cubic ZnTe: calculated and measured properties

Formation energy: calculated: SevenNet-l3i5 (machine-learned potential) -0.487 eV/atom; r2SCAN -0.568 eV/atom; BLYP -0.559 eV/atom; RPA@r2SCAN -0.618 eV/atom; HSE06 -0.62 eV/atom; PBE -0.468 eV/atom; SCAN -0.478 eV/atom; optB86b-vdW -0.414 eV/atom; r2SCAN-L -0.536 eV/atom; LDA -0.401 eV/atom; LAK -0.612 eV/atom; vdW-DF2 -0.515 eV/atom; PBE0 -0.632 eV/atom; MACE-MPA-0 (machine-learned potential) -0.498 eV/atom | lab: -119.3 kJ/mol, or -0.6182 eV/atom (formation enthalpy, 298 K)
TO phonon: calculated: OFR2 181 cm⁻¹; LDA 188 cm⁻¹; PBEsol 181 cm⁻¹; r2SCAN+D4 180 cm⁻¹; vdW-DF3-opt2 175 cm⁻¹; revPBE+D3 187 cm⁻¹; r2SCAN+D3 182 cm⁻¹; r2SCAN 176 cm⁻¹; HSEsol 183 cm⁻¹; BLYP 152 cm⁻¹; PBE 168 cm⁻¹; PBE0 175 cm⁻¹; HSE06 174 cm⁻¹; optB88-vdW 170 cm⁻¹ | lab: 177 cm⁻¹ (sphalerite); 182.5 cm⁻¹ (300 K, FTIR reflectivity fit)
Lattice constant a: calculated: PBEsol 6.068 Å; HSE06 6.145 Å; optB86b-vdW 6.13 Å; revPBE 6.242 Å; AM05 6.094 Å; PBE 6.18 Å; PBE0 6.143 Å; r2SCAN+D3 6.078 Å; OFR2 6.058 Å; HSEsol 6.074 Å; r2SCAN 6.114 Å; HSE06+D3 6.044 Å; LDA 5.996 Å; r2SCAN+D4 6.089 Å | lab: 6.1 Å (bulk); 6.101 Å
Electron mobility at 300 K: calculated: PBEsol on HSE06 bands with spin–orbit coupling 1419 cm²/(V s) | lab: 340 cm²/(V s) (298 K)
Hole mobility at 300 K: calculated: PBEsol on HSE06 bands with spin–orbit coupling 167.1 cm²/(V s) | lab: 0.01 m²/(V s), or 100 cm²/(V s) (300 K, p-type)
Heat capacity at 300 K: calculated: LDA 48.22 J/(K mol ZnTe); PET-OMAD-S (machine-learned potential) 48.36 J/(K mol ZnTe); PBEsol 48.36 J/(K mol ZnTe); PBE 48.7 J/(K mol ZnTe); r2SCAN+rVV10 48.4 J/(K mol ZnTe) | lab: 51 J/(mol K) (heat capacity, cubic, 300 K); 49.7 J/(mol K) (heat capacity, zincblende, 298 K); 49.78 J/(mol K) (heat capacity, 300 K, handbook value)
Cohesive energy: calculated: AFQMC on cohesion (with the RPA's size correction) 2.465 eV/atom; PBE 2.23 eV/atom; r2SCAN+rVV10 2.63 eV/atom; r2SCAN 2.44 eV/atom; AFQMC 2.461 eV/atom | lab: 2.4 eV per atom; 2.25 eV per atom (298 K); 109 kcal/mol, or 2.36 eV per atom
Young's modulus: calculated: PBE+D3(BJ) 59.49 GPa; PW91 58.73 GPa; PBEsol+D3(BJ)-ATM 64.2 GPa; SevenNet-l3i5 (machine-learned potential) 50.71 GPa; r2SCAN 65 GPa; HSE06+D3 65.1 GPa; HSE06 62.2 GPa; PBE+D3 46 GPa; LDA 68.11 GPa; PBE 57.47 GPa; LAK 62.9 GPa; vdW-DF3-opt2 58.1 GPa; PBE0 63 GPa; PBEsol 62.75 GPa | lab: 61.3 GPa (bulk sample, nanoindentation); 61 GPa (literature aggregate value); 61.1 GPa; 60 GPa (polycrystal, 298 K)
Lattice thermal conductivity at 300 K: calculated: r2SCAN 20.42 W/(m K); r2SCAN+rVV10 21 W/(m K); PET-OMat-S (machine-learned potential) 13.64 W/(m K); Boltzmann equation in the hybrid HSE06, by the Boltzmann equation in HSE06 17.26 W/(m K); PBEsol 22.33 W/(m K); PET-OMat-S+D3(BJ) (machine-learned potential) 18.45 W/(m K); Boltzmann equation in r2SCAN+rVV10 20.56 W/(m K); Boltzmann equation in the hybrid HSE06 17.32 W/(m K); PET-MAD-S 1.6 (machine-learned potential) 28.34 W/(m K); Boltzmann equation in r2SCAN 19.1 W/(m K); PET-OMAD-S+D3(BJ) (machine-learned potential) 20.75 W/(m K) | lab: 0.18 W/(cm K), or 18 W/(m K) (thermal conductivity, cubic, 300 K)
Debye temperature: calculated: PBE0 228 K; LDA 233.3 K; PBE+D3 193.4 K; optB88-vdW 213 K; HSE06+D3 228 K; rev-vdW-DF2 210.6 K; r2SCAN+D4 220.6 K; r2SCAN 230.3 K; revPBE+D3(BJ) 215.8 K; r2SCAN+D3 229 K; revTPSS 218 K; PBEsol 224.9 K; PBE 218.2 K; HSE06 227 K | lab: 220 K (from elastic constants, from measured elastic constants); 225 K (cubic, single crystal)